Si
First electron affinity: 134 kJ/mol

Th
First electron affinity: 59 kJ/mol

Co
First electron affinity: 64 kJ/mol

Pt
First electron affinity: 205 kJ/mol

O
First electron affinity: 141 kJ/mol

V
First electron affinity: 51 kJ/mol

Mo
First electron affinity: 72 kJ/mol